First-principles data

KBS₂O₈ (space group P4/ncc) by r2SCAN, of the electrons alone, at long wavelengths -> RI 1.540, birefringence 0.026
NaAlSi₃O₈ (space group C2) by r2SCAN, of the electrons alone, at long wavelengths -> RI 1.483, birefringence 0.013 [measured: NaAlSi3O8 (albite, P-1): refractive index = 1.529 (average), size of the birefringence = 0.008 (single crystal, at 589 nm, maximum birefringence)]
NaLiCu₂O₄ (space group P1̄) by r2SCAN, of the electrons alone -> RI 2.375, birefringence 1.269
CaHg₂B₆O₁₂ (space group P1̄) by HSE06, of the electrons alone, at long wavelengths -> RI 1.662, birefringence 0.240
HgZn(SCN)4 (space group I-4) by r2SCAN, of the electrons alone, at long wavelengths -> RI 1.839, birefringence 0.184
Li₂PdCl₆ (space group R3̄) by HSE06+D3, of the electrons alone, at long wavelengths -> RI 1.983, birefringence 0.124
HfTi2S6 (space group C2/m) by r2SCAN, of the electrons alone, at long wavelengths -> RI 3.342, birefringence 1.438
beta-SrCN₂ (space group R3̄m) by r2SCAN, of the electrons alone, at long wavelengths -> RI 1.737, birefringence 0.409
LiBF4 (space group Cmcm) by r2SCAN, of the electrons alone, at long wavelengths -> RI 1.365, birefringence 0.002
CsZn₄P₃ (space group P4/mmm) by r2SCAN, of the electrons alone, at long wavelengths -> RI 2.930, birefringence 0.558
Hg₂SnSe₄ (space group I4̄2m) by r2SCAN, of the electrons alone, at long wavelengths -> RI 2.922, birefringence 0.025
CuScTe₂ (space group P3m1) by r2SCAN, of the electrons alone, at long wavelengths -> RI 3.682, birefringence 0.112
Cd(SCN)₂ (space group Pnnm) by r2SCAN, of the electrons alone, at long wavelengths -> RI 1.808, birefringence 0.307
γ-Ca₃(PO₄)₂ by r2SCAN, of the electrons alone, at long wavelengths -> RI 1.742, birefringence 0.021 [measured: refractive index = 1.706 (at 589 nm, along c, immersion method); Ca3(PO4)2 (α, P21/c): size of the birefringence = 0.003]
NaAuS₂ (space group Amm2) by r2SCAN, of the electrons alone -> RI 2.499
TaO₂(OCN) (space group Pc) by r2SCAN, of the electrons alone -> RI 1.957, birefringence 0.312
SrCa₃Zr₄O₁₂ (space group P4₂mc) by PBEsol, of the electrons alone, at long wavelengths -> RI 2.160, birefringence 0.015
HfF4 (space group C2/c) by r2SCAN, of the electrons alone, at long wavelengths -> RI 1.614, birefringence 0.051 [measured: size of the birefringence = 0.04 (at 589 nm)]
BaSc₂Si₃O₁₀ (space group P2₁/m) by r2SCAN, of the electrons alone, at long wavelengths -> RI 1.801, birefringence 0.046